[GGA-PBEsol] FeInMnV (space group #216) (remark: doubtful): stiffness matrix element C12 = 151.7 GPa, stiffness matrix element C44 = 96.44 GPa, maximum site-projected spin moment = 1.085 μB, Voigt-Reuss-Hill Poisson ratio ν_VRH = 0.314, speed of sound (longitudinal, polycrystalline) = 5.914 km/s, transverse sound velocity v_t of the polycrystalline aggregate = 3.081 km/s
[GGA-PBEsol] γ′-AlNi₃ (space group #221): stiffness matrix element C12 = 170.1 GPa, stiffness matrix element C44 = 146.3 GPa, maximum site-projected spin moment = 0.252 μB, Voigt-Reuss-Hill Poisson ratio ν_VRH = 0.297, speed of sound (longitudinal, polycrystalline) = 6.550 km/s, transverse sound velocity v_t of the polycrystalline aggregate = 3.521 km/s; vs observed: C12 149 GPa (L1_2, extrapolated to 0 K), C44 125 GPa (L1_2, single crystal, 298 K), ordered moment 0.075 μB (cubic Cu3Au type (L1_2), for Ni, magnetisation), Poisson's ratio 0.3 (L1_2)
[r²SCAN] Co₂MnZn (space group #225): stiffness matrix element C12 = 115.6 GPa, stiffness matrix element C44 = 134.6 GPa, maximum site-projected spin moment = 3.173 μB, Voigt-Reuss-Hill Poisson ratio ν_VRH = 0.270